Computed values

r2SCAN run on NaCr5Se8 in C2/m, monoclinic finished: bulk modulus = 51 GPa
r2SCAN run on Ba2LaLuGa2O8 in P21, monoclinic finished: bulk modulus = 103 GPa
r2SCAN run on Li2Ta4O11 in R-3c, rhombohedral finished: bulk modulus = 170 GPa
r2SCAN run on NiRu2Al3 in Cmmm, orthorhombic finished: bulk modulus = 205 GPa
r2SCAN run on Sr3Ag2Ga4 in C2/m finished: bulk modulus = 33 GPa
r2SCAN run on CaY2Au4In in R-3m finished: bulk modulus = 85 GPa
r2SCAN run on La2Nb2Ge2N in I4/mmm, tetragonal finished: bulk modulus = 103 GPa
r2SCAN run on Cu6GaGe in Pmm2 finished: bulk modulus = 147 GPa
r2SCAN run on YSnSi in Cmcm, orthorhombic finished: bulk modulus = 73 GPa
r2SCAN+U+rVV10 run on manganous ferrite (MnFe2O4) in P3m1, trigonal finished: bulk modulus = 121 GPa; vs measured: MnFe2O4 (spinel, Fd-3m): bulk modulus = 185 GPa
r2SCAN+rVV10 run on BaGeP2 in C2/c, monoclinic finished: bulk modulus = 55 GPa
r2SCAN run on hawleyite (cadmium monosulfide) finished: bulk modulus = 60 GPa; vs measured: CdS (P63mc): bulk modulus = 61.5 GPa
PET-MAD-S 1.6 (machine-learned potential) run on RbSnSb in R3m finished: bulk modulus = 24 GPa
HSE06 run on MgLi2SiSe4 in Pmn21 finished: bulk modulus = 36 GPa
r2SCAN run on alpha-Sr2CrO4 in I4/mmm, tetragonal finished: bulk modulus = 143 GPa
r2SCAN run on La8NiSn2 in C2/m finished: bulk modulus = 43 GPa
r2SCAN+rVV10 run on In2AlSb3 in I-4m2, tetragonal finished: bulk modulus = 50 GPa
r2SCAN run on Ce(AsO4)F in Pnma finished: bulk modulus = 98 GPa
r2SCAN+rVV10 run on C4H4CuN4O6 in Pmna, orthorhombic finished: bulk modulus = 29 GPa
r2SCAN run on szomolnokite (FeSO4·H2O) in C2/c, monoclinic finished: bulk modulus = 51 GPa; vs measured: bulk modulus = 45.2 GPa (high-pressure XRD)
r2SCAN run on Ca2Zn3 in Immm, orthorhombic finished: bulk modulus = 45 GPa
r2SCAN+rVV10 run on YSbTe in P4/nmm, tetragonal finished: bulk modulus = 67 GPa
r2SCAN+rVV10 run on Tl(HF)2(AsF6)F2 in P21/c, monoclinic finished: bulk modulus = 26 GPa
PBEsol run on AlZrTaO6 in P42nm, tetragonal finished: bulk modulus = 220 GPa